KTaO3 (Pm-3m): calculated and measured properties

Debye temperature
- calculated, r²SCAN: 621 K
- calculated, GGA-PBE: 590 K
- calculated, r2SCANh: 630 K
- calculated, vdW-DF3-opt2: 600 K
- calculated, MACE-MPA-0 (machine-learned potential): 568.5 K
- calculated, HSE: 625 K
- calculated, LDA: 622.1 K
- calculated, GGA-PBEsol: 606.5 K
- calculated, PBE0: 625 K
- calculated, rVV10: 588 K
- calculated, HSEsol: 633 K
- calculated, r2SCAN0: 641 K
- calculated, PBE+D3: 597 K
- calculated, r2SCAN+D3: 620 K
- lab: 594 K (cubic perovskite, from elastic constants)

Lattice thermal conductivity at 300 K
- calculated, Boltzmann equation in the hybrid HSE06: 6.4 W/(m K)
- calculated, PET-OMAD-S (machine-learned potential): 15.23 W/(m K)
- calculated, PET-OMat-S (machine-learned potential): 10.78 W/(m K)
- calculated, Boltzmann equation in r2SCAN: 9.6 W/(m K)
- calculated, Boltzmann equation in the hybrid HSE06, by the Boltzmann equation in HSE06: 6.43 W/(m K)
- calculated, Boltzmann equation in PET-MAD, on a structure that the potential relaxed and DFT didn't, by the Boltzmann equation in a learned potential: 5.47 W/(m K)
- lab: 13.1 W/(m K) (thermal conductivity, 300 K)
- lab: 13.4 W/(m K) (thermal conductivity, 300 K, 3-omega)

Band gap
- calculated, PBE0: 4.25 eV
- calculated, GGA-PBE: 2.14 eV
- calculated, r2SCAN0: 4.58 eV
- calculated, r2SCAN-L: 2.33 eV
- calculated, PW91: 2.12 eV
- calculated, HSE: 3.58 eV
- calculated, AM05: 2.12 eV
- calculated, r²SCAN: 2.62 eV
- calculated, GW (G0W0 from r2SCAN): 3.90 eV
- calculated, GW (G0W0 from PBEsol): 3.28 eV
- calculated, v2-sregTM: 2.29 eV
- calculated, vdW-DF-C09: 2.02 eV
- calculated, PBE+D3: 2.19 eV
- calculated, GW (G0W0 from LDA): 3.58 eV
- lab: 3.6 eV (perovskite)
- lab: 3.5 eV (perovskite, approximate)
- lab: 3.62 eV (perovskite, cubic, 286 K, second of two analyses, Faraday effect)

Grüneisen parameter at 300 K
- calculated, GGA-PBEsol: 1.478
- calculated, PET-OMAD-S (machine-learned potential): 1.482
- lab: 1.4 (cubic perovskite, 298 K)
- lab: 1.3 (perovskite, single crystal, 298 K)

Heat capacity at 300 K
- calculated, GGA-PBEsol: 101.8 J/(K mol KTaO3)
- calculated, PET-OMAD-S (machine-learned potential): 102.4 J/(K mol KTaO3)
- lab: 100 J/(mol K) (heat capacity, powder, 303.15 K, differential scanning calorimetry)

C44
- calculated, HSE: 110 GPa
- calculated, SCAN: 109 GPa
- calculated, revPBE+D3: 99.5 GPa
- calculated, revTPSS: 100 GPa
- calculated, r2SCAN+rVV10: 107.7 GPa
- calculated, LDA: 101 GPa
- calculated, GGA-PBE: 98.03 GPa
- calculated, GGA-PBEsol: 99.45 GPa
- calculated, vdW-DF-cx: 100 GPa
- calculated, PBE+D3: 99.3 GPa
- calculated, r²SCAN: 107.7 GPa
- calculated, PBE0: 110 GPa
- calculated, r2SCAN+D4: 108 GPa
- calculated, vdW-DF2: 96 GPa
- lab: 107.1 GPa
- lab: 99 GPa (cubic perovskite, single crystal, Brillouin scattering)
- lab: 109 GPa (at room temperature)

Highest zone-center phonon (calculated without LO-TO splitting)
- calculated, PET-MAD, harmonic, on a structure that the potential relaxed and DFT didn't: 489 cm⁻¹
- calculated, rev-vdW-DF2: 526 cm⁻¹
- calculated, vdW-DF2: 502 cm⁻¹
- calculated, GGA-PBEsol: 532.7 cm⁻¹
- calculated, SevenNet-l3i5 (machine-learned potential): 508.1 cm⁻¹
- calculated, r2SCAN+D3(BJ)-ATM: 537 cm⁻¹
- calculated, HSE: 528 cm⁻¹
- calculated, optB86b-vdW: 528 cm⁻¹
- calculated, PET-MAD-S 1.6 (machine-learned potential): 486.5 cm⁻¹
- calculated, PET-OMAD-S (machine-learned potential): 524.7 cm⁻¹
- calculated, LDA: 563.3 cm⁻¹
- calculated, r2SCANh: 536 cm⁻¹
- calculated, PBE0: 529 cm⁻¹
- calculated, rVV10: 523 cm⁻¹
- lab: 543 cm⁻¹ (powder, 300 K, infrared reflectivity)

Volume
- calculated, PET-OMAD-S+D3(BJ) (machine-learned potential): 12.46 Å³/atom
- calculated, HSE: 12.67 Å³/atom
- calculated, r²SCAN: 12.71 Å³/atom
- calculated, rSCAN: 12.72 Å³/atom
- calculated, r2SCAN+SOC: 12.69 Å³/atom
- calculated, LDA: 12.31 Å³/atom
- calculated, optB88-vdW: 12.91 Å³/atom
- calculated, vdW-DF: 13.28 Å³/atom
- calculated, PET-MAD-S 1.6 (machine-learned potential): 12.74 Å³/atom
- calculated, vdW-DF3-opt2: 12.8 Å³/atom
- calculated, PET-OMAD-S (machine-learned potential): 12.66 Å³/atom
- calculated, GGA-PBEsol: 12.71 Å³/atom
- calculated, PBE0: 12.66 Å³/atom
- calculated, PW91: 12.97 Å³/atom
- lab: 12.69 Å³/atom (298 K, diffraction)

Static dielectric constant
- calculated, GGA-PBEsol: 472.4
- calculated, r2SCAN+D3(BJ): 529
- calculated, LDA: 126.7
- calculated, r²SCAN: 404
- lab: 242 (cubic perovskite)
- lab: 238 (single crystal, 297 K, at 3 GHz)